## SnSe in No. 160
r2SCAN+rVV10 results
effective hole mass parallel to the ab plane: 0.13 m_e
m_h* (∥ c): 0.11 m_e
experimental value: SnSe (orthorhombic Pnma (layered, black-phosphorus-like)): hole mass = 0.2 m_e (Shubnikov-de Haas oscillations); SnSe (orthorhombic Pnma layered): hole mass = 0.16 m_e (single crystal, along c, 20 K, ARPES)

## Na4SrHg3F12 in No. 204
r²SCAN results
average Bader volume of Na: 7.2 Å3
average Bader volume of Sr: 17.3 Å3
average Bader volume of Hg: 20.8 Å3
average Bader volume of F: 14.5 Å3

## RbCr5Te8 in No. 12
r2SCAN+rVV10 results
magnetic moment per atom: 1.07 μB/atom

## HgCd3TeS3 in No. 8
HSE results
calculated E_g: 1.39 eV

## Mg2HfTiN4 in P2/m
GGA-PBEsol results
volume: 10.4 Å³/atom

## RbCo2SbBr8 in No. 148
r2SCAN+U+rVV10 results
separation of the two highest valence bands in the VBM spin channel: 0.09 eV

## Ca2AgN in R3m
r²SCAN results
electric field gradient V_zz at Ag: 9.85 ×10²¹ V/m²
Ag quadrupolar asymmetry parameter η_Q: 0.00
electric field gradient V_zz at N: 1.87 ×10²¹ V/m²
N quadrupolar asymmetry parameter η_Q: 0.00
magnitude of C_Q(N): 0.924 MHz
highest N NQR frequency: 0.693 MHz

## Ag5Te3(312) surface in No. 140
r2SCAN+rVV10 results
E_vac − E_F: 5.01 eV

## Ba2CaUO6 in No. 14
r²SCAN results
bulk modulus K: 104 GPa

## orthorhombic ZnSnN2 in No. 33, temperature: 300
Boltzmann equation in r2SCAN results
orientationally averaged κ_lat at 300 K from r2SCAN: 45.6 W/(m K)
lattice thermal conductivity along the least conductive direction at 300 K (BTE, r2SCAN): 44.41 W/(m K)
lattice thermal conductivity anisotropy ratio κ_max/κ_min at 300 K (BTE, r2SCAN): 1.06
average phonon broadening relative to mode frequency at 300 K from the BTE with the r2SCAN functional: 0.41 %
wave-like tunneling fraction of the lattice thermal conductivity at 300 K from the Boltzmann transport equation with r2SCAN: 0.43 %

## Zn6S3Se2Te in R3m
GGA-PBEsol results
remark: doubtful: the gap is so narrow that the bands may be inverted
directionally averaged hole effective mass (harmonic mean): 0.265 m_e

## C18H18SiSn in No. 2
r2SCAN+rVV10 results
first-neighbor distance r(C–H): 1.08 Å
nearest-neighbour C–C distance: 1.39 Å
first-neighbor distance r(Si–H): 1.48 Å
first-neighbor distance r(Sn–C): 2.15 Å

## CsRb2Ba2Br7 in No. 44
r2SCAN+rVV10 results
E_above_hull: 115 meV atom⁻¹
energy of cohesion: 3.61 eV atom⁻¹
calculated density: 3.45 g/cm^3

## Sc2ZrRu5Si2 in No. 127
r²SCAN results
per-atom electron population of the occupied Sc(3d) states: 1.7
occupied Sc 3d band centre relative to E_F: -1.86 eV
per-atom electron population of the occupied Zr(4d) states: 2.9
occupied Zr 4d band centre relative to E_F: -2.30 eV
per-atom electron population of the occupied Ru(4d) states: 7.5
occupied Ru 4d band centre relative to E_F: -2.26 eV

## orthorhombic Ru2Si3
r2SCAN+rVV10 results
volume: 13.7 Å³/atom
experimental value: volume = 13.45 Å³/atom (diffraction)

## YAsTe in No. 62, sheared by +3% between the [001] and [100] axes
GGA-PBEsol results
strain energy: 1.549 meV atom⁻¹
tangential stress: 0.841 GPa

## C14H10CdO6 in P2/c
HSE results
calculated monolayer band gap: 4.43 eV

## MgNb2O4 in Pbcm
r²SCAN results
band-gap shift per unit pressure: 8.7 meV/GPa
calculated hydrostatic deformation potential of the gap (dE_g/dlnV): -1.50 eV
calculated rate of change of the minimum vertical gap with the natural logarithm of volume: -0.80 eV
bulk modulus of elasticity: 173 GPa

## CsNCl in No. 14
HSE results
calculated E_g (direct): 5.44 eV
calculated E_g (with SOC): 5.36 eV

## Ba3Ga3N5 in No. 2
r2SCAN with spin–orbit coupling results
valence-band spin splitting Δ_v: 0.00 meV
valence-band spin-splitting strength α_v: 0.00 eV Å
conduction-band spin splitting: 0.00 meV
conduction-band spin-splitting constant α: 0.00 eV Å

## SO3 in No. 14, sheared by +1.5% between the [001] and [010] axes
r2SCAN+D3(BJ) results
remark: without LO-TO splitting
maximum zone-center phonon frequency (no LO-TO splitting): 1527 1/cm

## PtSSe on MoSi2N4
r2SCAN+rVV10 results
interlayer binding energy: 17.3 meV/Å^2
interlayer distance d: 3.40 Å
interfacial dipole: 0.149 eV

## Cu2GaAlO4 in No. 164, 600 K
r²SCAN results
lattice thermal conductivity along the a axis within a single 100 nm grain: 9.7 W/(m K)
κ_L along b in a single 100 nm grain: 9.7 W/(m K)
intragrain lattice thermal conductivity along c for a grain size of 100 nm: 10 W/(m K)

## KH2SCl in No. 51
r2SCAN+rVV10 results
formation enthalpy: -0.98 eV atom⁻¹

## CaMg4Ag2 in No. 65
r²SCAN results
unscreened plasma frequency: 6.53 eV
rms Fermi velocity ⟨v_F²⟩^(1/2): 9.34 ×10⁵ m/s
resistivity–mean free path product (ρλ): 11.3 ×10⁻¹⁶ Ω m²
lowest plasma frequency ω_p: 6.06 eV
maximum plasma frequency: 6.78 eV
ρλ product along the best axis: 10.3 ×10⁻¹⁶ Ω m²

## Ba3Pd2In3 in No. 63
r²SCAN results
mean Bader charge on barium atoms: 1.16 e
mean Bader charge on palladium atoms: -1.09 e
mean Bader charge on indium atoms: -0.43 e

## Mn2VSi in Fm-3m
r2SCAN with spin–orbit coupling results
orbital moment μ_L of Mn for spins parallel to the a axis: 0.016 μB
orbital moment μ_L of V for spins parallel to the a axis: -0.008 μB

## ZrIrAs in Imm2
r²SCAN results
ε″ (interband, 3 eV): 21
ε″ (interband, 5 eV): 11

## CaNiSi2 in No. 194, uniaxial [0001] strain of -1%
r²SCAN results
DOS within ~0.2 eV of E_F: 0.294 states/eV per atom
strain energy: 0.615 meV atom⁻¹
uniaxial stress σ (positive in tension): -1.081 GPa

## Gd2O3 in Ia-3
GGA-PBEsol results
total (electronic + ionic) dielectric constant: 15.5
experimental value: static permittivity = 11.4 (bixbyite)

## KAl3(SO4)2(OH)6 in R-3m
r²SCAN results
single-crystal elastic constant C33: 69.7 GPa
single-crystal elastic constant C44: 44.2 GPa
single-crystal elastic constant C66: 71.1 GPa

## ZnWO4 in No. 13, C at the O position (CO), 4g site at (0.28, 0.39, 0.06)
r2SCAN with HSE06 band edges results
remark: further charges may be stable
number of singly occupied orbitals in the +4 charge state: 0.00
number of singly occupied orbitals in the +2 charge state: 0.00
number of singly occupied orbitals in the -1 charge state: 1
number of singly occupied orbitals in the -2 charge state: 0.00